First-principles data

Formula  Space group  Case  Method  Remark  Result  lab value
PtVS2  P63/mmc  -  DFT (r2SCAN)  metallic, and in good metals electrons carry most of the heat  Pugh's ratio B/G 1.90; speed of longitudinal sound waves 5.44 km/s; transverse sound velocity 3.03 km/s; Debye velocity 3.37 km/s; Debye temperature (ΘD) 402 K; amorphous limit of the lattice thermal conductivity 1.0 W/(m K)  -
monoclinic hafnium molybdate  C2/c  substitutional iron on the hafnium site (Fe_Hf)  r2SCAN with HSE06 band edges  -  ε(2+/+) − Ev 0.83 eV; Ec − ε(2+/+) 3.55 eV; ε(+/0) − Ev 0.90 eV; Ec − ε(+/0) 3.48 eV; ε(0/-) − Ev 1.15 eV; Ec − ε(0/-) 3.22 eV  -
monoclinic In5BNAs5  Cm  -  PET-OMat-S (machine-learned potential)  -  ΔHf 0.01 eV per atom  -
orthorhombic intermetallic SrCa10Mg2  Fmmm  -  DFT (r2SCAN)  -  smallest calcium–calcium separation d_min 3.50 Å; minimum Ca–Mg interatomic distance 3.50 Å; minimum Sr–Ca interatomic distance 4.36 Å  -
rhombohedral yttrium antimonide Y4Sb3  R-3m  -  DFT-LDA  -  incompressibility 64 GPa  -
tetragonal Hg4SSe2Te  I-42m  neutral missing selenium atom (v_Se), supercell size: 32 atoms  DFT (r2SCAN)  -  theoretical largest spacing between adjacent energy levels near the Fermi level 0.624 eV; theoretical HOMO-LUMO gap 0.624 eV  -
monoclinic C10H12N2O5  P21  -  r2SCAN+rVV10  -  conduction-band density-of-states effective mass 12 m_e; effective DOS Nc (T = 300 K) 1.1e+21 per cm³; energy distance from the lowest conduction band to the next 0.00 eV; effective mass of holes 14 m_e; density of states effective mass of holes 11 m_e; VB effective density of states at 300 K 9.5e+20 per cm³  -
cubic yttrium copper platinum oxide YCu3Pt4O12  Im-3  -  DFT (r2SCAN)  -  ΔHf -1.01 eV per atom  -
hexagonal cupric selenide (CuSe)  P63mc  -  DFT (r2SCAN)  -  ΔHf -0.17 eV per atom  CuSe (P63/mmc): formation enthalpy = -39.6 kJ/mol, or -0.205 eV per atom (at 298 K, by calorimetry)
amorphous Si51Al49 oxynitride with 12% N  -  -  r2SCAN+rVV10  a learned potential made the glass; this method failed its lab check; its conductivities tend to be low  thermal conductivity at 600 K from Allen-Feldman theory 1.35 W/(m K)  -
Immm V3B4(001) on C2/m Ga2O3(100)  -  -  r2SCAN+rVV10  -  shortest distance across the interface 2.05 Å; interface dipole potential 0.352 eV  -
cubic ordered GaAs0.75Sb0.25  P-43m  -  GFN1-xTB (tight binding)  -  polycrystalline shear modulus in the Voigt-Reuss-Hill approximation 25.19 GPa; Hill Young's modulus EH 65.87 GPa; second-order elastic constant C11 81.37 GPa; second-order elastic constant C12 44.79 GPa; second-order elastic constant C44 31.22 GPa; Poisson's ratio (Voigt–Reuss–Hill average) 0.307  -
tetragonal lanthanum ruthenium germanide LaRuGe  I4/mmm  -  DFT (r2SCAN)  -  volume-normalised absorption cross-section of a small spherical particle in water over 400–700 nm 13 μm²/μm³; volume-normalised absorption cross-section of a small spherical particle in water over 700–1350 nm 3.6 μm²/μm³  -
Rb2Pb2AsP  P3m1  -  r2SCAN shifted to the HSE06 gap + spin-orbit coupling  -  zero-frequency electronic refractive index 3.24; optical dielectric constant 10.5; refractive index n (λ = 589 nm) 3.61; static electronic birefringence 0.557; 589 nm birefringence 1.131; direct absorption onset at α = 1 μm⁻¹ 0.66 eV  -
tetragonal strontium tin nitride SrSnN  P4/nmm  -  DFT (r2SCAN)  -  V/N 21.2 Å3/atom  -
orthorhombic tantalum tungsten boride TaWB2 (010) surface  Pmc21  -  DFT (r2SCAN)  -  γ_surf 3.04 J/m²  -
amorphous SiO2  -  Pd on Si's site, mean over sites  hybrid DFT (HSE06)  this method missed its lab check; a learned potential made the glass; HSE06 spreads holes too much in silica  vertical level position in the gap measured from EV, charge change -1 to -2 6.51 eV; energy separation from the vertical -1 → -2 level up to the conduction band edge 0.98 eV; vertical level position in the gap measured from EV, charge change -2 to -1 3.75 eV; energy separation from the vertical -2 → -1 level up to the conduction band edge 3.74 eV  -
Hf2PdSb3  P-4m2  (101) surface, ending in Sb over Pd  DFT (r2SCAN)  -  electron work function 4.83 eV  -
rhombohedral ordered MgSe0.5S0.5  R-3m  missing sulfur atom (v_S)  r2SCAN with HSE06 band edges  -  ZPL for capture of a valence-band hole (initial charge state +1) 1.76 eV; relaxation energy E_rel (hole capture, initial charge +1) 0.81 eV; average phonon energy for hole capture in charge state +1 32 meV; lower bound to the Huang-Rhys S factor for hole capture at a centre in charge state +1 25.1; ΔEb (classical, nonradiative hole capture, q = +1) 0.28 eV; emission maximum assuming radiative hole capture by a center of charge +1 0.95 eV  -
monoclinic HfO2  P21/c  Ba on Hf's site next to Sn on Hf's site  DFT (r2SCAN)  -  ε(-/2-) − Ev 1.09 eV  -
trigonal Cd3HgS2Te2  P3m1  +2% [0001] uniaxial strain  Stillinger-Weber (force field)  -  lowest Γ-point phonon frequency excluding acoustic modes (imaginary reported as negative) 36.19 cm^-1  -
orthorhombic intermetallic SrGaBi  Pnma  neutral gallium-on-bismuth antisite defect (Ga_Bi), supercell size: 24 atoms  HISS  -  DOS within ~0.4 eV of EF 0.192 states/eV per atom  -
tetragonal Al2SiO  I-42d  -  DFT (r2SCAN)  -  asymmetry parameter of the electric field gradient at O 0.00; absolute value of the nuclear quadrupole coupling constant of oxygen 2.21 MHz; maximum oxygen nuclear quadrupole resonance (NQR) frequency 0.662 MHz  -
rhombohedral intermetallic LaPdPtAl  R3m  -  DFT (r2SCAN)  -  shear modulus 31.9 GPa; E-modulus 86.6 GPa; Poisson ratio 0.36; volumetric mass density 9.30 g/cm³; bulk modulus (K) 98.5 GPa; universal anisotropy index A^U 0.43  -
monoclinic niobium(III) iodide (NbI3)  C2/m  -  r2SCAN+rVV10  -  elastic modulus c44 9.1 GPa; elastic modulus c55 9.2 GPa; elastic modulus c66 9.1 GPa; elastic modulus c15 0.3 GPa; elastic modulus c25 -0.1 GPa; elastic modulus c35 -0.2 GPa  -
Si→S substitution at the Er3Si5(0001)/Si(111) junction interface  -  1.3·10¹⁴ at./cm²  hybrid DFT (HSE06)  a lone dopant may differ; an idealized interface; the same calculation in r2SCAN failed its lab check  electron SBH 0.18 eV; valence-band Schottky barrier 0.97 eV  -
monoclinic rubidium terbium dysprosium oxide Rb3TbDy2O6  C2/m  -  DFT (r2SCAN)  4f levels left out  convex hull distance ΔE_hull 1 meV per atom; volumetric mass density 6.76 g/cm³  -
orthorhombic Ti3Ni4Ge2Si2  Immm  -  DFT (r2SCAN)  -  Bader volume averaged over Ti sites 10.3 Å3; Bader volume averaged over Ni sites 12.7 Å3; Bader volume averaged over Ge sites 18.9 Å3; Bader volume averaged over Si sites 12.8 Å3  -
Zr3Al3C5  P63/mmc  dilute S solute  DFT (r2SCAN)  it replaces C  solution energy referenced to the solute chemical potential at saturation 1.36 eV; solute misfit volume 10.1 Å³ per solute atom  -
trigonal WSi2C3  P3m1  -  hybrid DFT (HSE06)  -  DOS within ~0.2 eV of EF 0.201 states/eV per atom  -
rhombohedral intermetallic BaRh2In  R-3m  -  PET-OMAD-S (machine-learned potential)  -  polycrystalline shear modulus in the Voigt-Reuss-Hill approximation 28.64 GPa; Hill Young's modulus EH 74.94 GPa; second-order elastic constant C11 163.5 GPa; second-order elastic constant C12 83.71 GPa; second-order elastic constant C13 12.72 GPa; second-order elastic constant C33 93.31 GPa  -
triclinic YPSe3S  P-1  -  r2SCAN+rVV10  -  number of 4d electrons per yttrium atom in filled states 1.7; number of 3p electrons per phosphorus atom in filled states 2.9; number of 4p electrons per selenium atom in filled states 4.4; selenium 4p band centre (filled states only, valence band top at zero) -2.21 eV; number of 3p electrons per sulfur atom in filled states 4.5; sulfur 3p band centre (filled states only, valence band top at zero) -2.92 eV  -